DFT results

r²SCAN+rVV10 predicts that Ba8Bi5As (I-4, no. 82) has a Fermi-level density of states of 1.00 per eV per atom. r2SCAN meta-GGA predicts that NaPtIO6 (P-31c) has an average Bader volume of Na of 8.6 Å3, an average Bader volume of Pt of 12.8 Å3, an average Bader volume of I of 9.0 Å3 and an average Bader volume of O of 14.6 Å3. r2SCAN meta-GGA predicts that Chevrel-phase Mo3Te4 (at 600 K) has a frequency at which the normalised accumulated lattice thermal conductivity for 100 nm crystallites reaches 50% of 29 cm-1 and a frequency at which the normalised accumulated lattice thermal conductivity for 100 nm crystallites reaches 90% of 54 cm-1. r2SCAN meta-GGA gives Gd4Hf3O12 (P-1, no. 2) (remark: without LO-TO splitting) a maximum zone-center phonon frequency (no LO-TO splitting) of 720 cm-1. MACE-MPA-0 (machine-learned potential) gives CoMnCr4Se8 (F-43m, no. 216) (remark: not the ground state) a cell volume per atom of 20.9 Å³ per atom. Experiment gives PdSb2 (Pa-3) a volume of 22.45 Å³/atom (diffraction). r2SCAN meta-GGA predicts that palladium diantimonide (Pnnm, no. 58) has a cell volume per atom of 23.9 Å³ per atom. PET-MAD-S 1.6 (machine-learned potential) gives W2CSi (Imm2, no. 44) a minimum optical phonon frequency ω_min at the Γ point (imaginary modes negative) of 137.0 cm-1. r2SCAN meta-GGA gives Ba3Cu2O5 (Immm, no. 71) an elastic stiffness C44 of 53.5 GPa, an elastic stiffness C55 of 35.9 GPa and an elastic stiffness C66 of 49.1 GPa. r²SCAN+rVV10 predicts that MgGa2Cl8 (C2/c) has an electron effective mass of 0.57 m0. TM predicts that YIn4 (P21/m, no. 11) (remark: doubtful: it includes the strain energy of another functional's geometry) has an E_form of -0.36 eV atom⁻¹. In the lab, Si3N4 (P63/m) shows an electronic permittivity of 4. In the lab, Si3N4 (amorphous) shows a refractive index of 2.02 (at 633 nm). DFT (PBEsol) gives γ-Si3N4 (Fd-3m) a minimum optical phonon frequency ω_min at the Γ point (imaginary modes negative) of 309.1 cm-1, an ε∞ (isotropic average) of 5.314, an orientationally averaged refractive index in the long-wavelength limit of 2.305 and a Δn (ne − no) of 0.000. r²SCAN+rVV10 gives Hg3Se2S (Cc, no. 9) a density of states at the Fermi level with spin-orbit coupling of 0.002 per eV per atom. r2SCAN meta-GGA gives BaAgRu2O8 (C2/m, no. 12) (remark: has imaginary modes; may be too low, without LO-TO splitting) a phonon cutoff frequency of 849 cm-1. r2SCAN meta-GGA gives ScInTeO6 (P312, no. 149) an elastic stiffness C11 of 310 GPa, an elastic stiffness C12 of 149 GPa, an elastic stiffness C13 of 105 GPa, an elastic stiffness C33 of 199 GPa, an elastic stiffness C44 of 87.4 GPa and an elastic stiffness C15 of -0.1 GPa. r²SCAN+rVV10 gives Ba3Se4I2 (C2/c, no. 15) (at 300 K) a cubic anharmonic force as a percentage of the harmonic force at classical thermal displacements of 24, a 100 × τ_4ph⁻¹/τ_total⁻¹ for heat-carrying modes of 16 and a percentage of κ_lat carried by phonon coherences of 25. r2SCAN meta-GGA predicts that ZnCr2Se2S2 (F-43m, no. 216) has a compression modulus of 85 GPa. r²SCAN with HSE06 band edges gives substitutional Zr on the Lu site in RbLuO2 (R-3m, no. 166) (remark: further charges may be stable) a number of unpaired electrons in the +1 charge state of 0.00 and a number of unpaired electrons in the 0 charge state of 1. DFT (PBEsol) gives HfTaGe2As2 (P4mm) a theoretical density of 10.49 g/cm³, an E_hull (compound itself excluded from the hull) of -14 meV per atom and an electronic DOS g(EF) of 0.22 per eV per atom. r²SCAN+rVV10 gives Ag2Cu4Ta2TeSe7 (Pm, no. 6) a compression modulus of 34 GPa. r2SCAN meta-GGA predicts that Ir3Ge7-type trimolybdenum heptaantimonide(111) has a surface energy σ of 0.91 J/m². r2SCAN meta-GGA predicts that LiScSi2O6 (C2/c, no. 15) has a low-frequency dielectric constant of 8.4. r²SCAN+rVV10 gives InCrSe3 (Pnma, no. 62) an rms displacement u_rms of Se along [100] at T = 298 K of 0.118 Å, a b-axis RMS displacement of Se at 298 K of 0.105 Å and a √⟨u_c²⟩ of Se at 298 K of 0.118 Å. HSE06 + spin-orbit coupling gives holes in Sr(OH)Cl (P63mc) (remark: The holes are so heavy that they may hop rather than move in bands, which the calculation assumes) a largest ratio of power factor to scattering time at 300 K of 16 ×10¹⁰ W/(m K² s), a largest ratio of power factor to scattering time at 600 K of 24 ×10¹⁰ W/(m K² s) and a largest ratio of power factor to scattering time at 900 K of 26 ×10¹⁰ W/(m K² s). r2SCAN meta-GGA predicts that Pd15AuIn4 (P4/mmm, no. 123) has a reflectance trough wavelength of 630 nm and a dip reflectance of 60 %.